{"compound": "ZnTe", "space_group": "P6422", "system": "-0.8% uniaxial strain along [1-100]", "experimental value": "unstrained ZnTe (F-43m): band gap 2.26 eV (bulk)", "method": "GLLB-SC", "calculated direct band gap [eV]": 0.889}
{"compound": "zinc diphosphide", "space_group": "I4122, #98", "experimental value": "ZnP2 (P41212): smallest direct gap 2.46 eV (optical spectra)", "method": "evGW0@r²SCAN", "calculated direct band gap [eV]": 2.825}
{"compound": "InAlS2", "space_group": "Cm, #8", "method": "SCAN", "calculated direct band gap [eV]": 1.360}
{"compound": "CsRb5Au2Br4", "space_group": "C2/m", "system": "-1.5% biaxial strain in the (001) plane", "method": "GGA-PBEsol", "calculated direct band gap [eV]": 3.216}
{"compound": "CsRbAuCl", "space_group": "R3m, #160", "system": "(11-20) face, slab thickness = 12.0 Å", "method": "GGA-PBEsol", "calculated direct band gap [eV]": 2.728}
{"compound": "Li2BiSbSe4", "space_group": "P2/m, #10", "system": "keeping the Li2BiSbS4 lattice", "method": "HSE", "calculated direct band gap [eV]": 1.091}
{"compound": "Pb5S4Te", "space_group": "C2/m, #12", "method": "r²SCAN", "calculated direct band gap [eV]": 0.812}
{"compound": "La2Pd2O7", "space_group": "Fd-3m", "method": "HSE", "calculated direct band gap [eV]": 2.614, "hole conductivity effective mass (directional harmonic mean) [mₑ]": 1.746}
{"compound": "GaIn4P2As3", "space_group": "R3m, #160", "method": "HSE", "calculated direct band gap [eV]": 0.693}
{"compound": "MgSiO3", "space_group": "R3c", "system": "at 4.5 GPa", "experimental value": "MgSiO3 (enstatite, Pbca) at ambient pressure: band gap 8.8 eV (300 K, normal-incidence specular reflectance)", "method": "M06", "calculated direct band gap [eV]": 8.864}
{"compound": "In3Al2As4Sb", "space_group": "Imm2, #44", "system": "(010) face, slab thickness = 4.3 Å", "method": "GGA-PBEsol", "calculated direct band gap [eV]": 1.153}
{"compound": "sphalerite zinc monoselenide", "system": "uniaxial ε_[110] = +2.25%, ε_⊥ = 0", "experimental value": "unstrained ZnSe (F-43m): band gap 2.8 eV (bulk)", "method": "HSE", "calculated direct band gap [eV]": 2.269}
{"compound": "Zn5S2Se2Te", "space_group": "R3m, #160", "method": "HSE", "calculated direct band gap [eV]": 1.239}
{"compound": "Cs2TlBr3", "space_group": "Immm", "method": "mTASK", "calculated direct band gap [eV]": 6.141}
{"compound": "InAlBP3", "space_group": "Cm, #8", "system": "keeping the InAlBAs3 lattice", "method": "evGW0@r²SCAN", "calculated direct band gap [eV]": 1.751}
{"compound": "SiGe3", "space_group": "P3m1", "system": "+1.5% biaxial strain in the (0001) plane", "method": "GFN1-xTB (tight binding)", "remark": "doubtful: the gap is so narrow that the bands may be crossed or inverted", "calculated direct band gap [eV]": 0.034}
{"compound": "chalcopyrite MgSiN2", "space_group": "I-42d", "system": "at 10 GPa", "experimental value": "MgSiN2 (Pna21): smallest direct gap 6.35 eV (film, optical transmittance)", "method": "GW (G0W0 from HSE06)", "calculated direct band gap [eV]": 5.460}
{"compound": "AgTlSe2O8", "space_group": "C2/m, #12", "method": "WC", "calculated direct band gap [eV]": 0.352}
{"compound": "15R-zinc monosulfide", "experimental value": "ZnS (zincblende, F-43m): band gap 3.68 eV (300 K)", "method": "r²SCAN+D4", "remark": "doubtful: a label or description may not fit the structure that was computed", "calculated direct band gap [eV]": 2.815}
{"compound": "SrPbSe2", "space_group": "R-3m, #166", "method": "RS-DDH", "calculated direct band gap [eV]": 2.126}
{"compound": "NbVO5", "space_group": "P21/m, #11", "system": "(010) face, slab thickness = 9.2 Å", "method": "HISS", "calculated direct band gap [eV]": 3.918}
{"compound": "CClN", "space_group": "Pmmn, #59", "system": "at 1.5 GPa", "method": "rMGGAC", "calculated direct band gap [eV]": 6.805}
{"compound": "InMgF3", "space_group": "Pm-3m, #221", "method": "mBJ", "calculated direct band gap [eV]": 3.835}
{"compound": "delafossite YCuO2", "space_group": "R-3m, #166", "method": "vdW-DF3-opt1", "calculated direct band gap [eV]": 2.735}